DFT results

With HSE06, we obtain for Al2 Cu2 Ir1 Mo2 Ni1 (P-4m2, No. 115) (remark: doubtful: it includes the strain energy of another functional's geometry) a ΔHf of -0.07 eV per atom.
Calculations on B4 Tb1 V1 (Pbam, No. 55) with r2SCAN yield an average Bader volume of Tb of 13.9 Å^3, an average Bader volume of V of 9.2 Å^3 and an average Bader volume of B of 9.3 Å^3.
Calculations on Al3 Sn2 Y3 Zn1 (P-62m, No. 189) with r2SCAN yield a real relative permittivity (n² − k²) at 633 nm of 5.3 and an imaginary dielectric function ε2(633 nm) of 30.
With r2SCAN+U, we obtain for rutile iron(II) fluoride an energy offset ΔE to the next same-spin valence band of 1.69 eV.
Calculations on NaZr2VF11 (C2/m) with r2SCAN+U yield a compression modulus of 70 GPa.
Calculations on a neutral missing O atom in B1 Ba1 F2 In1 O3 (P63/m, No. 176) (O-rich chemical potentials) with r2SCAN yield a formation energy before geometry optimization of 5.98 eV and a ΔM_net of 0.0 Bohr magnetons.
Calculations on electron transport in strontium fluoroberyllate (SrBeF4) (P21/c, No. 14) with r2SCAN + spin-orbit coupling yield a Seebeck coefficient S at T = 900 K and doping concentration 1e+18 cm⁻³ of -559 μV/K, a Seebeck coefficient S at T = 900 K and doping concentration 1e+19 cm⁻³ of -362 μV/K and a Seebeck coefficient S at T = 900 K and doping concentration 1e+20 cm⁻³ of -176 μV/K.
With HSE06, we obtain for the S–N complex (S_{N}–N_{i}) in w-aluminum nitride (remark: the host may rearrange around S_N–N_i(-2)) a M_tot (q = -2) of 0 Bohr magnetons.
Calculations on Cu2 Mg1 Si2 (I4/mmm, No. 139) with r2SCAN (remark: metallic, and in good metals electrons carry most of the heat) yield a bulk/shear modulus ratio of 3.61, a longitudinal sound velocity of 5.68 km s⁻¹, a shear wave velocity of 2.56 km s⁻¹, an average sound velocity of 2.88 km s⁻¹, a ΘD of 349 K and a κL,min of 0.99 W/m-K.
With r2SCAN, we obtain for Pt1 S1 Sn1 (Pca21, No. 29) (T = 600 K) a lattice thermal conductivity along the a axis within a single 100 nm grain of 4.0 W/m-K, a lattice thermal conductivity along the b axis within a single 100 nm grain of 3.3 W/m-K and a κL along c in a single 100 nm grain of 4.6 W/m-K.
Calculations on Cl7 K2 Nb3 O5 (C2/c, No. 15) with r2SCAN yield an average Bader volume of K of 23.3 Å^3, an average Bader volume of Nb of 10.0 Å^3, an average Bader volume of O of 15.4 Å^3 and an average Bader volume of Cl of 32.5 Å^3.
Calculations on Ag1 As2 Y1 (I4/mmm, No. 139) with r2SCAN yield an intensity reflection coefficient at 450 nm of 44 %, an intensity reflection coefficient at 550 nm of 46 %, an intensity reflection coefficient at 633 nm of 48 % and an intensity reflection coefficient at 650 nm of 48 %.
With r2SCAN, we obtain for the (010) facet of Au2 Na1 Tl1 (Cmcm, No. 63) an E_surf of 0.25 J/m2.
Calculations on lithium peroxide (LiO) (P-62m, No. 189) (uniaxial [1-100] strain of +3%, laterally clamped) with HSE06 yield a calculated min. direct gap of 5.106 eV. In experiments on unstrained LiO (P63/mmc), the optical gap is 3.0 eV (powder, 295 K, UV/Vis diffuse reflectance).
Calculations on CaNbRh (P4/nmm) with r2SCAN+rVV10 yield a σ_abs/V for a small spherical nanoparticle in water at λ = 400–700 nm of 16 μm²/μm³ and a σ_abs/V for a small spherical nanoparticle in water at λ = 700–1350 nm of 4.8 μm²/μm³.
With r2SCAN+U, we obtain for the (001) facet of Ni1 O5 Ti2 (Cmcm, No. 63) (outermost layer a half-occupied layer of NiO, subsurface O) an outward displacement of the outermost Ni atoms relative to the slab centre of -0.20 angstrom and an outward displacement of the outermost O atoms relative to the slab centre of -0.14 angstrom.
Calculations on Zr3Al4 (Immm) with r2SCAN yield a density of 4.791 g cm⁻³, an average nearest-neighbor distance of 2.714 angstrom, an a-axis lattice constant of 3.292 angstrom, a unit-cell edge length b of 4.328 angstrom, a unit-cell edge length c of 18.57 angstrom and a mean radius of the first coordination shell around the aluminum site of 2.570 angstrom.
Calculations on As2 Cu2 Ge3 Te2 (Pc, No. 7) with r2SCAN+rVV10 yield a ρλ of 36.5 10⁻¹⁶ Ω m², a ρ × λ (best axis) of 20.5 10⁻¹⁶ Ω m² and a spin polarization of the current (negative for minority spin) of 0.00 %.
Calculations on Mn3Rh5B2 (P4/mbm) with r2SCAN yield a principal EFG component Vzz at the B site of 0.38 ×10²¹ V/m², a ηQ(B) of 0.48, a modulus of the boron nuclear quadrupole coupling e²Qq/h of 0.376 MHz and a highest nuclear quadrupole resonance frequency of boron of 0.195 MHz.
With r2SCAN + spin-orbit coupling, we obtain for holes in zinc tantalate (ZnTa2O6) (C2/m, No. 12) a Seebeck coefficient S at T = 900 K and doping concentration 1e+18 cm⁻³ of 799 μV/K, a Seebeck coefficient S at T = 900 K and doping concentration 1e+19 cm⁻³ of 601 μV/K, a Seebeck coefficient S at T = 900 K and doping concentration 1e+20 cm⁻³ of 403 μV/K and a Seebeck coefficient S at T = 900 K and doping concentration 1e+21 cm⁻³ of 205 μV/K.
Calculations on Bi3 S12 Sb3 Sc2 (R3, No. 146) with r2SCAN+SOC (remark: doubtful: it includes the strain energy of another functional's geometry) yield a mixing energy relative to ScBi3S6 and ScSb3S6 in the R-3 structure of 0.377 meV per atom.
With r2SCAN, we obtain for the (0001) facet of Mg2 O8 Sn3 (P63mc, No. 186) (remark: may be polar) an E_surf of 0.95 J/m2.
With r2SCAN, we obtain for Au4Al2Sn3BiSb2 (I-42m) a lowest optical phonon frequency at Γ (imaginary shown as negative) of 33.31 1/cm.
Calculations on Ag1 Co2 In1 Te6 (P21, No. 4) with r2SCAN+rVV10 (remark: the magnetic order is undecided) yield a site magnetic moment (max.) of 1.23 Bohr magnetons, a saturation magnetic polarisation Js of 0.09 T, a magnitude of the spin polarization at the Fermi level of 90 % and an energetic preference for ferromagnetism over the lowest-lying alternative ordering of 0.0 meV per magnetic atom.